Crystal & Symmetry & Case & Theory & Remark & Result & experimental value \\
\hline
ordered In$_{0.5}$Ga$_{0.5}$Te & R3m & - & an independent-particle absorption spectrum (r2SCAN, shifted to HSE06's gap) & by direct transitions alone, 0.38 eV above the indirect gap & E(α = 1 μm⁻¹) 0.99 eV & - \\
MgMnRh2 & P4/mmm & - & DFT-r2SCAN & - & max. atomic moment 3.79 μB; magnetic polarization J 0.00 T; abs((N_↑ − N_↓)/(N_↑ + N_↓)) at E$_F$ 0.0 %; E(lowest non-FM order) − E(FM) -145 meV per magnetic atom & - \\
NiCuZn & Pmm2 & - & DFT-r2SCAN & - & cell volume per atom 12 A^3/atom & - \\
SnP$_2$S$_6$ & C2 & - & r2SCAN+rVV10 & without LO-TO splitting & top zone-centre optical mode 606 cm^-1 & - \\
gallium monoselenide & - & freestanding sheet, bilayer, one layer rotated by 180°, Se directly above Ga & HSE06@PBE & - & calculated minimum direct band gap 2.312 eV & - \\
Mg$_2$ZnF$_6$ & P4$_2$/mnm & temperature: 300 & DFT-r2SCAN & - & LTC in the direction of easiest heat flow at 300 K from the phonon Boltzmann equation at the r2SCAN level 10.56 W/(m K); κ$_L$ (avg., isotopically pure, 300 K, r2SCAN-BTE) 9.66 W/(m K); four-phonon (4ph) share of scattering among the phonons responsible for heat transport at 300 K from the Peierls–Boltzmann equation in r2SCAN 7 %; phonon mean free path at which the normalized cumulative κ$_L$ reaches 0.5 (BTE with r2SCAN, T = 300 K) 22.0 nm & - \\
Sr$_4$Co$_2$Ti$_2$O$_{11}$ & I4/mmm & - & DFT-r2SCAN & - & magnetic moment per atom 0.1 μB per atom & - \\
LuMgIn2 & P4/mmm & - & phonons alone in r2SCAN, at 300 K & - & mean free path of conduction electrons at 300 K with the r2SCAN meta-GGA 20.2 nm & - \\
zinc telluride & F$\bar{4}$3m & +3% biaxial strain in (001), no Poisson relaxation & GW (G0W0@PBE) & - & calculated minimum direct band gap 1.863 eV & unstrained ZnTe (zinc blende, F-43m): band gap 2.25 eV \\
Ta$_2$Se & P4/nmm & - & DFT-PBE & - & cell volume per atom 20 A^3/atom & volume 18.67 Å³/atom (diffraction) \\
GeSi4 & R-3m & - & DFT-HSE06 & - & calculated E$_{gap}$ 1.2 eV & Si0.8Ge0.2 (alloy, amorphous): optical gap 1.62 eV (film, hydrogenated (a-Si1-xGex:H), glow discharge) \\
Y(IO$_3$)$_2$Cl & R$\bar{3}$m & - & r2SCANh & - & calculated E$_{gap}$ 4.1 eV & - \\
Ni2(OH)3Br & P21/m & - & DFT-PBE & - & magnetic moment per atom 0.0 μB per atom & - \\
ZnGe$_3$As$_2$ & I$\bar{4}$m2 & - & rev-vdW-DF2 & - & cell volume per atom 23 A^3/atom & - \\
Zr$_2$BS MAX phase & - & - & DFT-PBEsol & - & phonon-limited electrical resistivity at 300 K in the lowest-resistivity direction 23.98 μΩ·cm; resistivity anisotropy ρ$_{max}$/ρ$_{min}$ 3.72; phonon contribution to the electrical resistivity at 77 K (Ziman formula) 3.11 μΩ·cm; temperature coefficient of the phonon-limited resistivity at 300 K 0.42 % per K; τ$_{Drude}$(300 K) 9.7 fs; PBEsol plasma energy 4.00 eV & - \\
L12 LuGa$_3$ & - & - & DFT-r2SCAN & - & theoretical density 8.84 g/cc; energy relative to the most stable decomposition products -28 meV per atom; cohesive energy E$_c$ 3.71 eV per atom; DOS at the Fermi level 0.41 per eV per atom & - \\
MgZrF6 & Fm-3m & - & AFQMC on the volume (against r2SCAN) & - & relative AFQMC correction to the equilibrium volume -0.9 % & - \\
Ti$_4$CoGa$_5$ & P4/mmm & - & DFT-r2SCAN & - & theoretical density 6.76 g/cc; energy relative to the most stable decomposition products 57 meV per atom; cohesive energy E$_c$ 4.22 eV per atom; DOS at the Fermi level 0.54 per eV per atom & - \\
ordered Sn$_{0.5}$Ge$_{0.5}$S$_{0.5}$Se$_{0.5}$ & P3m1 & - & B3LYP & doubtful: the step to a band edge, which was taken from another method's bands, may not hold here & calculated minimum direct band gap 1.674 eV & - \\
RbLiPb$_2$Te$_3$ & P$\bar{6}$m2 & - & r2SCAN+rVV10 & without LO-TO splitting & top zone-centre optical mode 355 cm^-1 & - \\
Ba3BiAs & R-3 & - & DFT-HSE06 & - & calculated minimum vertical gap between the valence and conduction bands 1.15 eV & - \\
ordered Mg$_{0.5}$Zn$_{0.5}$O & P4/mmm & +1.6% isotropic strain within the (110) plane & DFT-PBEsol & - & lowest zone-center optical phonon frequency (negative if imaginary) 164.1 cm^-1; mean phonon thermal conductivity κ$_{ph}$ at a temperature of 300 K 13.71 W/(m K); 300 K lattice thermal conductivity (LTC) transverse to the c axis 14.38 W/(m K); c-axis lattice thermal conductivity at 300 K 12.37 W/(m K); isotopically pure lattice thermal conductivity κ$_{pure}$ at 300 K, averaged over x, y and z 14.01 W/(m K) & - \\
CrVO4-type InPO4 & Cmcm & - & DFT-r2SCAN & - & theoretical density 4.78 g/cc; energy relative to the most stable decomposition products -60 meV per atom; cohesive energy E$_c$ 5.11 eV per atom & density 4.9 g/cm³ \\
Cs5LiMgPb2 & I-4m2 & - & DFT-r2SCAN & - & theoretical density 3.29 g/cc; cohesive energy E$_c$ 1.51 eV per atom & - \\
Li$_7$Pt$_2$As$_3$ & Imm2 & - & DFT-r2SCAN & - & theoretical density 6.61 g/cc; cohesive energy E$_c$ 3.27 eV per atom; DOS at the Fermi level 0.29 per eV per atom & - \\
hexagonal trisodium phosphide & P6$_3$/mmc & - & an optimally tuned hybrid & - & calculated E$_{gap}$ 1.5 eV & - \\
CsNaS & P4/nmm & - & HSEsol & - & calculated E$_{gap}$ 3.5 eV & - \\
rock-salt LiBr & Fm-3m & - & DFT-r2SCAN & - & magnetic moment per atom 0.0 μB per atom & - \\
CaEu$_2$O$_3$ & C2/c & - & DFT-r2SCAN & - & magnetic moment per atom 2.3 μB per atom & - \\
La$_2$CI & P6$_3$/mmc & - & DFT-PBEsol & - & intrinsic resistivity at 300 K 53 μΩ·cm & - \\
B1 tantalum(IV) carbide & - & - & DFT-r2SCAN & without LO-TO splitting & top zone-centre optical mode 542 cm^-1 & - \\
NaCl-type stannous sulfide & - & - & DFT-r2SCAN & - & bulk modulus K 59 GPa & SnS (Pnma): bulk modulus 36.6 GPa (synchrotron powder XRD under pressure) \\